{"formula": "ScGaO2Se", "sg": "P4mm", "xc": "DFT (PBEsol)", "highest Γ-point phonon frequency of the simulation cell [cm-1]": 667.6}
{"formula": "SrMo2(PO4)3", "sg": "P-1", "xc": "r2SCAN+U", "E_hull [meV per atom]": 0.0, "density [g/cm3]": 3.80}
{"formula": "Y2TiRh4P3", "sg": "P-4m2", "xc": "DFT (r2SCAN)", "shear modulus [GPa]": 58.6, "Young's modulus E [GPa]": 158, "Poisson ratio": 0.35, "density [g/cm3]": 7.46, "K [GPa]": 171, "universal anisotropic index": 0.63}
{"formula": "Ta3Ni20B6", "sg": "Fm-3m", "xc": "DFT (r2SCAN)", "bulk modulus [GPa]": 265}
{"formula": "cubic ZrV2O7", "sg": "Pa-3", "xc": "DFT (r2SCAN)", "shear modulus [GPa]": 32.0, "Young's modulus E [GPa]": 84.3, "Poisson ratio": 0.32, "density [g/cm3]": 2.86, "K [GPa]": 76.6, "universal anisotropic index": 0.30, "lab value": "density = 3.0223 g/cm³ (cubic, ceramic, 300 K, XRD Rietveld refinement), bulk modulus = 17 GPa (high-pressure synchrotron X-ray powder diffraction)"}
{"formula": "KCeSiS4", "sg": "P21", "xc": "r2SCAN+rVV10", "elastic constant C46 [GPa]": -0.8}
{"formula": "Bi2O2S", "sg": "Pnnm", "xc": "DFT (r2SCAN)", "K/G": 1.90, "speed of sound (longitudinal) [km s⁻¹]": 3.31, "sound velocity v_T (shear mode) [km s⁻¹]": 1.84, "average elastic wave velocity v_m [km s⁻¹]": 2.05, "θ_D [K]": 233, "κ_min [W/(m K)]": 0.57}
{"formula": "amorphous Al54Si46 oxide", "xc": "r2SCAN+rVV10", "remark": "a learned potential made the glass", "high-frequency relative permittivity (ε_∞)": 2.49, "static relative permittivity": 6.15}
{"formula": "Fm-3m Al(100) on C2/c Ba2ZnO3(001)", "xc": "r2SCAN+rVV10 with HSE06 band edges", "remark": "this method failed a lab check: a barrier's change between two metals on one substrate", "electron injection barrier [eV]": 0.955, "hole injection barrier [eV]": 3.51}
{"formula": "Al4TiO8", "sg": "C2/m", "xc": "r2SCAN shifted to the HSE06 gap", "refractive index n at 12° from [100] (λ = 589 nm)": 1.79, "refractive index at 589 nm for light polarized along b": 1.87, "refractive index at 46° from [001] at a wavelength of 589 nm": 1.90}
{"formula": "CsAuTe", "sg": "Pmma", "xc": "r2SCAN+rVV10", "remark": "without LO-TO splitting", "highest Γ-point phonon frequency [cm-1]": 199}
{"formula": "BaAu2In2", "sg": "I4/mmm", "xc": "DFT (PBEsol)", "atomic volume [Å³/atom]": 25.4, "lab value": "BaAu2In2 (Pnma): volume = 25.51 Å³/atom (293 K, diffraction)"}
{"formula": "zincblende GaAs", "xc": "r2SCANh", "computed direct band gap [eV]": 1.495, "lab value": "band gap = 1.4 eV (zincblende)"}
{"formula": "Tb6Mn23", "sg": "Fm-3m", "xc": "DFT (r2SCAN)", "5d-projected electron count per Tb site in the occupied bands": 2.4, "occupied Tb 5d band centre relative to E_F [eV]": -1.95, "3d-projected electron count per Mn site in the occupied bands": 5.6, "occupied Mn 3d band centre relative to E_F [eV]": -3.07}
{"formula": "MoZn13", "sg": "C2/m", "xc": "DFT (r2SCAN)", "DOS at the Fermi level [per eV per atom]": 0.22}
{"formula": "Dy4Zr3O12", "sg": "P-1", "xc": "DFT (r2SCAN)", "effective hole mass along a direction 14° from the a axis [mₑ]": 2.2, "m* of holes at 14° from the normal to (001) [mₑ]": 4.8, "m_h* (11° from b) [mₑ]": 7.0}
{"formula": "Y2Pd5Cu5", "sg": "Pmmm", "xc": "DFT (r2SCAN)", "absorption cross section per unit volume of a small sphere in water from 400 to 700 nm [μm²/μm³]": 17, "absorption cross section per unit volume of a small sphere in water from 700 to 1350 nm [μm²/μm³]": 4.0}
{"formula": "Sn2BO3Br", "sg": "P321", "xc": "DFT (r2SCAN)", "elastic stiffness constant C13 [GPa]": 18.04, "elastic stiffness constant C33 [GPa]": 40.44, "elastic stiffness constant C44 [GPa]": 15.81, "ν_H": 0.306, "v_L (polycrystal) [km s⁻¹]": 3.632, "isotropic aggregate V_S [km s⁻¹]": 1.921}
{"formula": "TaRh5Zn4", "sg": "P4/mmm", "xc": "DFT (r2SCAN)", "shear modulus [GPa]": 73.2, "Young's modulus E [GPa]": 195, "Poisson ratio": 0.33, "density [g/cm3]": 11.4, "K [GPa]": 194, "universal anisotropic index": 0.85}
{"formula": "half-Heusler MgAuSn", "sg": "F-43m", "xc": "DFT (r2SCAN)", "ħΩ_p [eV]": 6.8, "r.m.s. band velocity at the Fermi level [×10⁶ m/s]": 1.09, "ω_log [meV]": 12, "root-mean-square phonon energy ħω_2 weighted by electron–phonon coupling [meV]": 16, "EPC constant λ × second moment of the phonon energy ⟨ω²⟩ [meV²]": 83, "λ-weighted median phonon energy [meV]": 15}
{"formula": "Al0.9375Ga0.0625Sb/In0.375Ga0.625Sb on InAs0.625Sb0.375(001)", "xc": "HSE06 + SOC", "barrier height for electrons going from the first layer to the second layer [eV]": -0.659, "barrier height for holes going from the first layer to the second layer [eV]": -0.406, "computed bandgap of the first layer [eV]": 1.326, "computed bandgap of the second layer [eV]": 0.261}
{"formula": "Ba2Zn7F18", "sg": "P-1", "xc": "DFT (r2SCAN)", "nearest-neighbour bond length d(Zn–F) [Å]": 1.94, "nearest-neighbour bond length d(Ba–F) [Å]": 2.74}
{"formula": "CsNpGe2Br8", "sg": "R-3", "xc": "r2SCAN+rVV10", "effective mass of conduction electrons within the a–b plane [mₑ]": 3.8}
{"formula": "α-Li3BO3", "xc": "G0W0@r2SCAN", "computed minimum direct G0W0 band gap without excitonic effects [eV]": 9.08}